First-principles data

Task: estimate the r2SCAN result for Ga2BiCaO6 (R3).
Answer: cell volume per atom 11.6 A^3/atom

Q: What does r²SCAN+rVV10 give for CeCsSeF2 (Cmcm)?
A: The cell volume per atom is 26.3 A^3/atom.

Q: What does PBEsol give for In4NAs2Sb (R3m)?
A: The cell volume per atom is 26.2 A^3/atom.

Measurements on Ru3Dy2Ge5 (P4/mnc) find a volume of 17.01 Å³/atom (298 K, diffraction).
Q: What does r2SCAN give for Ru3Dy2Ge5 (Ibam)?
A: The cell volume per atom is 17.4 A^3/atom.